Calculated properties

We ran rVV10 on C8H8Br4 (space group P21/c) and found that its atomic volume is 13.0 Å³ per atom. Experimentally, it has a volume of 13.40 Å³/atom (173 K, diffraction).
We ran HSE06 on hexagonal Zr2S (space group P63/mmc) (at 7.5 GPa) and found that its atomic volume is 19.1 Å³ per atom.
When trigonal Rb3Np2PuTe6 (space group P-31m) is calculated with r2SCAN+rVV10, the atomic volume is 39.2 Å³ per atom.
When Ba4Pt2AuZn (space group P-6m2) (+1.6% biaxial strain in the (11-20) plane) is calculated with PBEsol, the atomic volume is 37.9 Å³ per atom.
We ran r2SCAN on trigonal Nb10Ge6C (space group P-31m) and found that its atomic volume is 15.9 Å³ per atom.
We ran HSE06 on tetragonal GaVO4 (space group I41/a) (remark: doubtful: it relaxed to a cell whose proportions differ from the given one's by over 8%) and found that its atomic volume is 13.3 Å³ per atom.
When tetragonal NaZn2AlS4 (space group I-42m) is calculated with r2SCAN+rVV10, the atomic volume is 20.8 Å³ per atom.
When LaAlSn (space group I41md) is calculated with r2SCAN, the atomic volume is 27.0 Å³ per atom.
When Sr6CaMg5 (space group Cmmm) is calculated with r2SCAN, the atomic volume is 38.9 Å³ per atom.
When orthorhombic AgHg2BSe4 (space group Pmn21) is calculated with r2SCANh, the atomic volume is 23.9 Å³ per atom.
When orthorhombic Sr3ZnAs3 (space group Cmce) is calculated with r2SCAN+rVV10, the atomic volume is 28.0 Å³ per atom.
We ran AM05 on Ca3AlO (space group Pm-3m) (+0.5% uniaxial strain along [110]) (remark: doubtful: the k-mesh, or the interpolation on it, may be too coarse) and found that its atomic volume is 22.2 Å³ per atom.
When monoclinic La2Si2O7 (space group P21) is calculated with r2SCAN+D3(BJ), the atomic volume is 11.4 Å³ per atom. Experiment gives La2Si2O7 (P-1) a volume of 13.17 Å³/atom (diffraction).
We ran PBEsol on orthorhombic Ga4AsP3 (space group Amm2) and found that its atomic volume is 21.9 Å³ per atom.
We ran r2SCAN+rVV10 on monoclinic HgGaCl3 (space group P21) and found that its atomic volume is 25.3 Å³ per atom.
We ran HSE06 on tetragonal La2ScInN (space group P4/mmm) and found that its atomic volume is 24.2 Å³ per atom.
When cubic CaGdPt4 (space group F-43m) is calculated with r2SCAN, the atomic volume is 18.7 Å³ per atom.
We ran r2SCAN+U+rVV10 on Co5(TeO3)4Cl2 (space group C2/c) and found that its atomic volume is 14.8 Å³ per atom.
When orthorhombic Nb2Ti2CN2 (space group Imm2) is calculated with SG4, the atomic volume is 11.4 Å³ per atom.
When tetragonal CdZn2S2Se (space group I-4m2) is calculated with MS0, the atomic volume is 22.6 Å³ per atom.
We ran PBEsol on monoclinic CsHTe3 (space group P21) and found that its atomic volume is 37.0 Å³ per atom.
When triclinic BiNb7Mo4O32 (space group P1) is calculated with HSE06, the atomic volume is 14.0 Å³ per atom.
We ran PET-OMAD-S (machine-learned potential) on rhombohedral Ca3Al2Te6 (space group R3) (-2% biaxial strain in the (0001) plane) and found that its atomic volume is 35.6 Å³ per atom.
We ran r2SCAN on monoclinic Pd5Au7 (space group C2/m) and found that its atomic volume is 16.4 Å³ per atom.